First-principles data

diamond-cubic Ge (Fd-3m) (at 2 GPa) was studied in MACE-MPA-0 (machine-learned potential), where its volume equals 23 Å³/atom. In the lab, Ge (Fd-3m) at ambient pressure shows a volume of 22.63 Å³/atom (298 K, diffraction).

trigonal SnGaSrH (P3m1) was studied in HSE06@PBE, where its computed smallest direct gap equals 1.157 eV.

Within PET-OMat-S (machine-learned potential), half-Heusler TaCoSn (F-43m) is found to have a longitudinal speed of sound in a polycrystal of 4.916 km/s, a transverse speed of sound in a polycrystal of 2.651 km/s and an elastic Debye temperature of 338.3 K.

monoclinic PbCaSb2Br4 (P2_1/m) was studied in r2SCAN+rVV10 (remark: or more), where its hole mass in the heaviest direction equals 50 mₑ.

Within r2SCAN+rVV10, orthorhombic AuBaLi8 (Amm2) is found to have a highest vibration at Γ, without the longitudinal shift of 362 cm⁻¹, a lowest optical vibration of 44 cm⁻¹ and a frequency of Ba in step with its own copies of 62 cm⁻¹.

rhombohedral Ga2InYO6 (R3) was studied in MACE-MPA-0 (machine-learned potential), where its shear modulus (Hill average) equals 60.77 GPa, its Young's modulus (Hill average) equals 161.9 GPa, its elastic constant C11 equals 270.4 GPa, its elastic constant C12 equals 139.1 GPa, its elastic constant C13 equals 98.87 GPa and its elastic constant C33 equals 242.2 GPa.

trigonal GaBPSb (P3m1) was studied in DFT-LDA, where its hole mass (harmonic mean over directions) equals 0.237 m_e.

Within GGA-PBE, tetragonal InScN2 (P4/nmm) (2 + 2 superlattice) is found to have a mean electron mass of 0.31 m_e.

SCl (Aea2) was studied in r2SCAN+rVV10, where its field gradient Vzz at Cl equals 34.61 10²¹ V/m², its asymmetry η of the gradient at Cl equals 0.09, its quadrupole resonance frequency of ³⁵Cl equals 34.23 MHz and its quadrupole coupling of ³⁵Cl equals 68.36 MHz.

Y3Mg4Al2 (P-62m) was studied in GGA-PBE, where its density equals 3.13 g/cm³, its energy above competing phases equals 5 meV/atom, its cohesive energy equals 3.08 eV/atom and its states at Fermi level equals 0.50 per eV per atom.

Within r²SCAN, Y5Ru2 (C2/c) is found to have a net moment of 0.0 μB/atom.

2H-WS2 (P63/mmc) (-2.25% uniaxial strain along [11-20]) was studied in r2SCAN+D3(BJ), where its hole mass (harmonic mean over directions) equals 0.676 m_e, its energy relative to the unstrained cell equals 7.358 meV/atom and its uniaxial stress, positive in tension equals -5.974 GPa. Measurements on WS2 (single layer, P63/mmc) find a hole mass of 0.39 m_e (monolayer, film, 300 K, parabolic fit of ARPES bands).

Na3Fe2SbO6 (C2/m) was studied in r2SCAN+U, where its net moment equals 0.0 μB/atom.

Within r²SCAN, tetragonal GaCo2Fe3 (P4mm) is found to have a computed band gap of 0.0 eV.

tetragonal CrBeHgF4 (P4/n) was studied in r²SCAN, where its density equals 4.81 g/cm³, its energy above competing phases equals 59 meV/atom and its cohesive energy equals 4.23 eV/atom.

Within r²SCAN, orthorhombic Fe2VB2 (Amm2) is found to have a density of 6.65 g/cm³, an energy above competing phases of 80 meV/atom, a cohesive energy of 5.71 eV/atom and a states at Fermi level of 0.35 per eV per atom.

Within DFT-LDA, tetragonal Mo2Nb (I4/mmm) is found to have an energy of formation of -0.1 eV/atom.

Within MACE-MPA-0 (machine-learned potential), trigonal AlYNAs (P3m1) is found to have a volume of 21 Å³/atom.

NaLi5Sn2 (R3m) was studied in GGA-PBEsol, where its density equals 3.23 g/cm³ and its states at Fermi level equals 0.37 per eV per atom.

rhombohedral Sr3O2Cl2 (R-3m) was studied in r2SCAN+rVV10, where its bulk modulus equals 35 GPa.

Within GGA-PBEsol, orthorhombic CuAgCo (Imm2) (at 1.5 GPa) (remark: doubtful: the average over energy may be far from the value at the Fermi level itself, and can even change the other way) is found to have a density of states within about 0.2 eV of the Fermi level of 1.372 states/eV per atom.

Within GGA-PBEsol, trigonal Si6C8N3F15 (P3) is found to have a computed band gap of 0.2 eV.

tetragonal AlCo2Ta (P4/mmm) was studied in r²SCAN, where its elastic constant C13 equals 151.6 GPa, its elastic constant C33 equals 347.9 GPa, its elastic constant C44 equals 128.7 GPa, its Poisson's ratio (Hill average) equals 0.292, its longitudinal speed of sound in a polycrystal equals 5.777 km/s and its transverse speed of sound in a polycrystal equals 3.129 km/s.

Ca2Pt2Hg (Immm) was studied in r²SCAN, where its phonon-limited resistivity at 300 K along the best direction in r2SCAN equals 10.24 μΩ cm.

Within r²SCAN, trigonal lanthanum gadolinium oxide (P3m1) is found to have a density of 7.46 g/cm³ and a cohesive energy of 6.97 eV/atom.

orthorhombic Nb2ScKO6 (Amm2) was studied in LAK, where its density of states within about 0.2 eV of the Fermi level equals 0.336 states/eV per atom.

monoclinic Hg2BaO2 (C2/m) was studied in r2SCAN+rVV10, where its density equals 8.65 g/cm³, its energy above competing phases equals 34 meV/atom and its cohesive energy equals 3.28 eV/atom.

orthorhombic Pt2Mo (Immm) was studied in GGA-PBE, where its shear modulus equals 138.4 GPa and its Young's modulus equals 355 GPa.

zincblende SiGe was studied in GLLB-SC, where its hole mass (harmonic mean over directions) equals 0.167 m_e.

Within r²SCAN, tetragonal Pd2ThSi2 (I4/mmm) (+2.4% biaxial strain in the (001) plane) is found to have a density of states within about 0.2 eV of the Fermi level of 0.405 states/eV per atom, an energy relative to the unstrained cell of 10.78 meV/atom and a mean in-plane stress, positive in tension of 4.148 GPa.

trigonal TiFeI4 (P-3m1) (double counting: fixed, kelvin: 600) was studied in PBEsol+DMFT at 600 K with a fixed double counting, paramagnetic, where its paramagnet's largest lasting local moment along one axis by DMFT equals 3.5 μB and its largest instantaneous local moment along one axis by DMFT equals 3.58 μB.

tetragonal Al2InP2Sb (I-4m2) was studied in GGA-PBEsol (remark: doubtful), where its mean electronic relative permittivity equals 10.68 and its long-wavelength refractive index (mean over directions) equals 3.268.